{"compound": "Ti3Si4", "space_group": "I4/mmm", "method": "PBEsol+DMFT", "Sommerfeld parameter γ [mJ/(mol K²)]": 19.607}
{"compound": "VAl12", "space_group": "Im-3", "method": "PBEsol+DMFT", "Sommerfeld parameter γ [mJ/(mol K²)]": 25.22}
{"compound": "VGeO4", "space_group": "Cmmm", "method": "PBEsol+DMFT", "Sommerfeld parameter γ [mJ/(mol K²)]": 61.14}
{"compound": "V2TiSi2C5", "space_group": "P3m1", "method": "PBEsol+DMFT", "Sommerfeld parameter γ [mJ/(mol K²)]": 12.71}
{"compound": "WCo7", "space_group": "Fm-3m", "system": "using the WCu7 cell parameters", "method": "PBEsol+DMFT", "Sommerfeld parameter γ [mJ/(mol K²)]": 117.60}
{"compound": "Ti2NiPd5", "space_group": "I4/mmm", "method": "PBEsol+DMFT", "Sommerfeld parameter γ [mJ/(mol K²)]": 7.760}
{"compound": "Ni6Co5Al", "space_group": "Immm", "method": "PBEsol+DMFT", "Sommerfeld parameter γ [mJ/(mol K²)]": 204.0}
{"compound": "Ir5Co", "space_group": "P-62m", "system": "(10-10) facet, 12.1 Å thick film", "method": "PBEsol+DMFT", "remark": "not the ground state", "Sommerfeld parameter γ [mJ/(mol K²)]": 26.994}
{"compound": "TiFe6Ge4Si2", "space_group": "P6/mmm", "system": "+3% uniaxial deformation along [1-100], cell otherwise fixed", "method": "PBEsol+DMFT", "Sommerfeld parameter γ [mJ/(mol K²)]": 142.6}
{"compound": "1T-niobium diselenide (NbSe2)", "system": "+2.4% uniaxial deformation along [1-100], cell otherwise fixed", "method": "PBEsol+DMFT", "Sommerfeld parameter γ [mJ/(mol K²)]": 5.373, "expt.": "NbSe2 (P63/mmc): Sommerfeld coefficient = 19.08 mJ/(mol K²) (from 0.6 to 10 K, by relaxation calorimetry, on a single crystal)"}
{"compound": "VTa2TiN4", "space_group": "P3m1", "method": "PBEsol+DMFT", "remark": "doubtful: differences from other cells or methods may come from unequal k-meshes, smearings or other settings", "Sommerfeld parameter γ [mJ/(mol K²)]": 10.928}
{"compound": "CuPt4Ni3", "space_group": "I4/mmm", "method": "PBEsol+DMFT", "Sommerfeld parameter γ [mJ/(mol K²)]": 55.248}